DFT results

When the Sr/Si(001) interface is calculated with r²SCAN with HSE06 band edges, the Schottky barrier height for electrons is 0.14 eV and the Schottky barrier height for holes is 0.98 eV.
We ran r²SCAN+U on double perovskite La2CoIrO6 and found that its bulk modulus K is 171 GPa.
When orthorhombic Au1 Cu5 (Amm2) is calculated with r²SCAN, the avg. Bader charge (Cu) is 0.09 e and the avg. Bader charge (Au) is -0.46 e.
When tetragonal C1 Fe4 Ga2 Mn2 (P4/mmm) is calculated with r²SCAN, the net magnetic moment μ is 1.83 Bohr magnetons per atom.
We ran GGA-PBEsol on monoclinic Ba2 Ir1 La1 O6 (C2/m) ((001)-plane biaxial strain: +1%) and found that its mean atomic volume is 15.6 Å³ per atom.
We ran r²SCAN+U on orthorhombic Cu3 Fe1 O6 (Cmmm) and found that its zz component of the Fe electric-field-gradient tensor in its principal axis system is 9.68 ×10²¹ V/m² and its EFG asymmetry (Fe) is 0.43.
When monoclinic Mo1 O5 Te1 (P21/c) is calculated with r²SCAN+rVV10, the elastic shear modulus is 14.7 GPa, the Young's modulus of elasticity is 39.1 GPa, the ν is 0.33, the mass density is 5.36 g/cm3, the incompressibility K is 35.9 GPa and the universal anisotropic index is 9.9.
We ran PET-OMat-S+D3(BJ) (machine-learned potential) on monoclinic Hf2 N2 O1 (C2/m) ((001)-plane biaxial strain: +2%) and found that its mean atomic volume is 12.0 Å³ per atom.
We ran r²SCAN+U+rVV10 on cubic Cl12 Cs4 In1 Mn3 (Im-3m) and found that its avg. Bader charge (Cs) is 0.87 e, its avg. Bader charge (Mn) is 1.46 e, its avg. Bader charge (In) is 1.29 e and its avg. Bader charge (Cl) is -0.76 e.
We ran r²SCAN with HSE06 band edges on Se vacancy in beta-Ga2Se3 (Cc) (site 4a at 0.13 0.41 0.36, in the growth that favours it most) and found that its energy of formation for net charge +2 with the electron chemical potential at the VBM is 0.63 eV, its energy of formation for net charge +1 with the electron chemical potential at the VBM is 1.74 eV, its energy of formation for net charge 0 with the electron chemical potential at the VBM is 0.93 eV, its energy of formation for net charge -1 with the electron chemical potential at the VBM is 2.72 eV and its energy of formation for net charge -2 with the electron chemical potential at the VBM is 4.57 eV.
When the (Zn_Ga–Vac_Ga) defect complex in hexagonal gallium(III) nitride is calculated with HSE (remark: Zn_Ga–v_Ga(0) can rearrange into a lower defect; the host may rearrange around Zn_Ga–v_Ga(0); Zn_Ga–v_Ga can rearrange into a lower defect), the net spin magnetic moment ms at defect charge 0 is 0 Bohr magnetons.
When orthorhombic Ga1 S2 Sc3 (Immm) is calculated with r²SCAN, the volume-normalised absorption cross-section of a small spherical particle in water over 400–700 nm is 21 μm²/μm³ and the volume-normalised absorption cross-section of a small spherical particle in water over 700–1350 nm is 6.7 μm²/μm³.
We ran HSE on coesite (silicon dioxide) and found that its calculated minimum direct band gap is 7.90 eV. As measured, SiO2 (P42/mnm) has an optical gap of 8.75 eV (single crystal, 290 K, optical absorption threshold).
When rhombohedral Bi2 Ge1 Te4 (R-3m) is calculated with optPBE-vdW (remark: without LO-TO splitting), the highest Γ-point phonon frequency is 143 cm^-1. As measured, it has a highest zone-centre phonon of 159.8 cm⁻¹ (single crystal, 4 K, Raman scattering).
We ran r²SCAN on Ca2Au3In (Fmmm) and found that its 5d-projected electron count per Au site in the occupied bands is 9.8, its gold 5d band centre (filled states only, Fermi level at zero) is -4.44 eV, its 5s-projected electron count per In site in the occupied bands is 1.6, its indium 5s band centre (filled states only, Fermi level at zero) is -5.54 eV, its 5p-projected electron count per In site in the occupied bands is 2.8 and its indium 5p band centre (filled states only, Fermi level at zero) is -2.35 eV.
We ran r²SCAN+rVV10 on monoclinic Ba6 S2 Se3 Te1 (C2/m) (for T = 600 K) and found that its heat-carrier mean free path (median) is 19 nm, its median vg (heat carriers) is 1.8 km/s and its median phonon lifetime (heat-carrying modes) is 8.9 ps.
We ran optPBE-vdW on hexagonal As2 Mo1 Ni1 (P63/mmc) and found that its formation energy is -0.23 eV atom⁻¹.
When amorphous Ge30Se53S17 is calculated with r²SCAN (remark: a learned potential made the glass), the static dielectric constant ε0 is 8.010.
When VPd2Pt8 (C2/m) is calculated with r²SCAN, the (ρλ)_max (worst transport axis) is 14.0 ×10⁻¹⁶ Ω m² and the current spin polarisation P is 3 %.
When hexagonal Ga1 Sm1 Zn1 (P63/mmc) is calculated with r²SCAN, the volume-normalised absorption cross-section of a small spherical particle in water over 400–700 nm is 18 μm²/μm³ and the volume-normalised absorption cross-section of a small spherical particle in water over 700–1350 nm is 6.7 μm²/μm³.
We ran r²SCAN on potassium-intercalated graphite (KC8) and found that its ρ(300 K) is 11.0 micro-ohm cm. As measured, it has a resistivity of 526 μΩ cm (stage-1 graphite intercalation compound, along c, 298 K, conductivity).
We ran r²SCAN-L on TiAlC2 (P4/mmm) and found that its DOS within ~0.2 eV of EF is 0.543 states/eV per atom and its mean Fermi speed is 4.213 10⁵ m/s.
When the (010) surface of LaPd4Sb (Cmmm) (ending in half a plane of LaSb over Pd) is calculated with r²SCAN, the γ_surf is 1.13 J/m².
We ran r²SCAN + spin-orbit coupling on conduction electrons in hexagonal barium zirconium selenide (P63/mmc) (remark: The undoped crystal's own electrons and holes change the coefficient by 10 μV/K or more up to 10¹⁹ per cm³ at 300 K, up to 10²⁰ at 600 K and up to 10²⁰ at 900 K, and the second set's often at heavier doping and lower temperature too. Those values, of which some even have their sign reversed, hang on the gap, and on giving electrons and holes the same relaxation time. r2SCAN can close a real gap. HSE06 gives these bands a gap of 0.02 eV) and found that its Seebeck coefficient at 600 K and a carrier concentration of 1e+18 cm⁻³ is 2 μV K⁻¹, its Seebeck coefficient at 600 K and a carrier concentration of 1e+19 cm⁻³ is -15 μV K⁻¹, its Seebeck coefficient at 600 K and a carrier concentration of 1e+20 cm⁻³ is -122 μV K⁻¹ and its Seebeck coefficient at 600 K and a carrier concentration of 1e+21 cm⁻³ is -55 μV K⁻¹.